crystal & symmetry & case & lab value & method & remark & result \\
\hline
HfZrCo4B4 & P4/mmm & - & - & DFT-r2SCAN & - & shear modulus 176 GPa; modulus of elasticity 428 GPa \\
NbW3Se5Te3 & P3m1 & neutral Li interstitial, 36-atom cell & - & rVV10 & doubtful: the cell isn't fully relaxed & density of states N(E) averaged over approximately E_F ± 0.4 eV 0.373 states/eV per atom \\
ordered Mg0.75Cd0.25Te & P-43m, #215 & Ni substituting for Mg & - & r²SCAN+rVV10 with HSE06 band edges & - & unpaired electron number in the q = +1 state 3; unpaired electron number in the q = 0 state 2; unpaired electron number in the q = -1 state 1 \\
NiInTiSe3 & P21/m, #11 & - & - & DFT-r2SCAN & - & shear modulus 20.8 GPa; modulus of elasticity 52.4 GPa; ν 0.26; mass per unit volume 5.82 g/cm³; inverse volume compressibility 34.1 GPa; universal elastic anisotropy index 1.7 \\
LaPdGe2 & Cmcm & - & - & DFT-r2SCAN & - & interband ε_2 averaged over 800–2500 nm 30 \\
I4/mmm In(101) on Fm-3m ThO2(111) & - & - & - & r²SCAN+rVV10 & - & shortest distance across the interface 2.27 Å; interfacial dipole shift 0.653 eV \\
KMgInCl4 & P21/m, #11 & - & - & r²SCAN+rVV10 & - & electron effective mass in a direction tilted 5 degrees from the c axis 0.90 m₀; b-axis electron effective mass 0.92 m₀; CB effective mass m_e* at 5° from the a* direction 1.1 m₀ \\
Ag4Zn5Ga2 & C2/m, #12 & - & - & DFT-r2SCAN & - & plasma energy 6.85 eV; Fermi velocity v_F (rms) 10.9 ×10⁵ m/s; figure of merit ρ_0λ 12.1 ×10⁻¹⁶ Ω m²; ω_p,min 6.69 eV; maximum plasma frequency 7.14 eV; figure of merit ρλ along the optimal transport axis 11.8 ×10⁻¹⁶ Ω m² \\
Mg5NiAg & P4/mmm, #123 & - & - & DFT-r2SCAN & - & ⟨V_Bader⟩(Mg) 8.1 Å³; ⟨V_Bader⟩(Ni) 49.5 Å³; ⟨V_Bader⟩(Ag) 44.9 Å³ \\
Ti4ZnC2As & P-6m2, #187 & - & - & DFT-r2SCAN & - & R(450 nm) 45 %; R(550 nm) 46 %; R(633 nm) 46 %; R(650 nm) 46 % \\
CrRu2 & C2/m, #12 & biaxial ε_∥ = -1.2%, (001) plane & - & DFT-r2SCAN & - & density of states N(E) averaged over approximately E_F ± 0.2 eV 0.972 states/eV per atom; ΔE vs. the undeformed cell 7.067 meV/atom; average in-plane stress (tensile positive) -7.265 GPa \\
Ca3Zn2P4 & C2/m & - & - & DFT-HSE06 & - & V/N 20.5 A^3/atom \\
MgCdTeSe & R3m, #160 & Li substituting for Mg & - & DD-RSH-CAM & - & ε(0/-) − E_v 0.11 eV; E_c − ε(0/-) 2.24 eV \\
Ba2SrTi3O9 & Cmm2, #35 & - & - & DFT-r2SCAN & - & formation energy relative to the convex hull 6 meV/atom; cohesive energy per atom 6.45 eV per atom; mass per unit volume 5.70 g/cm³ \\
Ag4CdFe2HfO8 & C2/m, #12 & - & - & DFT-r2SCAN & - & maximum atomic magnetic moment μ_max 3.92 μ_B; magnetization 0.00 T; min(E_non-FM) − E_FM -47 meV per magnetic atom \\
(100) Fe5Rh surface & C2/m, #12 & 17.2 Å slab & - & DFT-PBEsol & - & density of states N(E) averaged over approximately E_F ± 0.2 eV 0.993 states/eV per atom; electron spin polarization in an energy window around E_F -8.85 %; highest spin magnetic moment among all atomic sites 2.957 μ_B \\
NiGeO2 & P1, #1 & - & - & r²SCAN+U & - & mass per unit volume 5.40 g/cm³ \\
rhombohedral LaAlO3 & R-3c, #167 & - & refractive index = 2 (at 1240 nm, spectroscopic ellipsometry) & G0W0+BSE & - & BSE refractive index at 589 nm 2.117 \\
NaH2AsO4·H2O & P21/m, #11 & - & - & r²SCAN and r²SCAN+rVV10 & - & static relative permittivity 5.6 \\
SrBiRuO6 & P312, #149 & - & - & DFT-r2SCAN & - & formation energy from the elements -1.57 eV per atom \\
C2H12MoN6O4 & P21/m & - & - & r²SCAN + spin-orbit coupling & - & spin splitting of the valence band 0.00 meV; valence-band spin-splitting strength α_v 0.00 eV Å; conduction-band spin splitting Δ_c 0.00 meV; spin-splitting coefficient α_CB 0.00 eV Å \\
TiTeO3F2 & P21/m, #11 & - & - & r²SCAN+rVV10 & - & density of states effective mass for electrons 10 m₀; effective density of states in the conduction band at 300 K 8.3e+20 per cm³; energy distance from the lowest conduction band to the next 0.02 eV; hole effective mass 4.2 m₀; m_h* (DOS) 6.1 m₀; N_v at 300 K 3.8e+20 per cm³ \\
Sc3Rh2PdGa3 & P-62m, #189 & - & - & DFT-r2SCAN & - & electric field gradient (EFG) V_zz at scandium nuclei 1.81 ×10²¹ V/m²; Sc-site field-gradient asymmetry parameter 0.16; magnitude of e²qQ/h at the Sc site 9.65 MHz; frequency of the uppermost Sc NQR line 2.06 MHz; electric field gradient (EFG) V_zz at rhodium nuclei 11.7 ×10²¹ V/m²; Rh-site field-gradient asymmetry parameter 0.00 \\
Tl2Mn2InS6 & C2/m, #12 & - & - & DFT-HSE06 & - & calculated band gap in one spin channel 1.82 eV \\
Mg8AgIn2 & P4/mmm, #123 & - & - & DFT-r2SCAN & - & ρλ figure of merit along the worst transport axis 14.7 ×10⁻¹⁶ Ω m² \\
Sn3AsS2 & I4/mmm & - & - & DFT-r2SCAN & - & mass per unit volume 5.62 g/cm³ \\
YbAg2 & I4/mmm, #139 & - & - & DFT-r2SCAN & - & free-carrier plasma energy without interband screening 3.94 eV; lowest volume plasmon energy E_p 6.32 eV; plasmonic figure of merit −ε′/ε″ at 633 nm 1.0; absorptance averaged over the solar spectrum in the opaque limit 37 %; luminous transmittance of a 10 nm thick film 43 %; hyperbolic bandwidth 0.00 eV \\
CaNb2Ru3 & P4/mmm, #123 & - & - & DFT-r2SCAN & - & electric field gradient (EFG) V_zz at calcium nuclei -1.44 ×10²¹ V/m²; Ca-site field-gradient asymmetry parameter 0.00; magnitude of e²qQ/h at the Ca site 1.42 MHz; frequency of the uppermost Ca NQR line 0.305 MHz; electric field gradient (EFG) V_zz at niobium nuclei 1.69 ×10²¹ V/m²; Nb-site field-gradient asymmetry parameter 0.00 \\
Rh2TeO6 & P42/mnm, #136 & n-type carriers & - & HSE06 + spin-orbit coupling & - & thermoelectric power (TEP) at 900 K with doping of 1e+18 per cubic centimetre -712 μV K⁻¹; thermoelectric power (TEP) at 900 K with doping of 1e+19 per cubic centimetre -516 μV K⁻¹; thermoelectric power (TEP) at 900 K with doping of 1e+20 per cubic centimetre -318 μV K⁻¹; thermoelectric power (TEP) at 900 K with doping of 1e+21 per cubic centimetre -131 μV K⁻¹ \\
YCuPb & P63mc, #186 & n-type carriers & - & r²SCAN + spin-orbit coupling & The undoped crystal's own electrons and holes change the coefficient by 10 μV/K or more up to 10²¹ per cm³ at 300 K, up to 10²¹ at 600 K and up to 10²¹ at 900 K, and the second set's often at heavier doping and lower temperature too. Those values hang on the overlap, and on giving electrons and holes the same relaxation time. r2SCAN can close a real gap. HSE06 gives these bands no gap & thermoelectric power (TEP) at 300 K with doping of 1e+18 per cubic centimetre -17 μV K⁻¹; thermoelectric power (TEP) at 300 K with doping of 1e+19 per cubic centimetre -17 μV K⁻¹; thermoelectric power (TEP) at 300 K with doping of 1e+20 per cubic centimetre -17 μV K⁻¹; thermoelectric power (TEP) at 300 K with doping of 1e+21 per cubic centimetre -16 μV K⁻¹ \\
CuMg2V2O8 & P21/c & (101) surface, ending in O (out of CuO2) over MgO, half a plane of O, V, O, CuO (out of CuO2), O, V, MgO and 2 O & - & DFT-r2SCAN & - & site-projected magnetic moment of the outermost Cu atoms 0.63 μ_B \\
α-CaF2 & - & F self-interstitial, growth conditions most conducive to defect formation & - & r²SCAN with HSE06 band edges & - & midgap formation energy -0.70 eV \\